Computed values

[r2SCAN meta-GGA] Ba2CaPdO6 in Fm-3m, #225: Ba 5d PDOS at EF (states/eV/Ba atom) = 0.12, Ca 3d PDOS at EF (states/eV/Ca atom) = 0.050, Pd 4d PDOS at EF (states/eV/Pd atom) = 1.24, O 2p PDOS at EF (states/eV/O atom) = 0.95
[r2SCAN with spin–orbit coupling] Rb2Pt3S4 in Fmmm, #69: Seebeck coefficient S (undoped, DOS scattering, 900 K) = -150 μV/K
[r2SCAN+rVV10] C16H20Cl2CuN4O10 in P-1: K/G = 1.94, longitudinal sound velocity vL = 3.95 km s⁻¹, transverse acoustic velocity = 2.18 km s⁻¹, average speed of sound = 2.43 km s⁻¹, Debye temperature (ΘD) = 344 K, lower limit of lattice thermal conductivity = 1.0 W/mK
[r2SCAN+rVV10] Tl3Sn2TaS6 in C2/m, #12: energy above the convex hull = 9 meV per atom, cohesion energy = 4.09 eV/atom, crystal density = 6.90 g/cm^3, formation energy E_f calculated with spin–orbit coupling (SOC) = -0.651 eV/atom
[PBEsol+DMFT at 600 K with U = 7.6 eV and a fixed double counting, paramagnetic] Sc4Fe4Ge7 in I4/mmm, #139, u: 7.6, double counting: fixed, bands: pbesol, kelvin: 600: paramagnetic DMFT band gap = 0.0 eV, m*/m_DFT from DMFT = 2.23, Sommerfeld coefficient γ per formula unit from DMFT = 105.2 mJ/(mol K²), largest long-lived local moment along one axis in paramagnetic DMFT = 0.99 μ_B, largest instantaneous local magnetic moment along one axis from DMFT = 1.98 μ_B
[r2SCAN meta-GGA] LaNiRhAsP in P4/nmm, #129: cell volume per atom = 16.8 Å3/atom
[r2SCAN meta-GGA] Ti5Ga2Sn in I4/mcm, #140: Ti 3d PDOS at EF (states/eV/Ti atom) = 0.91, Ga 4s PDOS at EF (states/eV/Ga atom) = 0.013, Ga 4p PDOS at EF (states/eV/Ga atom) = 0.20, Sn 5s PDOS at EF (states/eV/Sn atom) = 0.005, Sn 5p PDOS at EF (states/eV/Sn atom) = 0.067
[PBEsol+D3(BJ)] InGaS3 in Cmc2_1, #36: theoretical minimum vertical band gap = 1.830 eV [measured: InGaS3 (P61): band gap 2.73 eV (imaging spectroscopic ellipsometry)]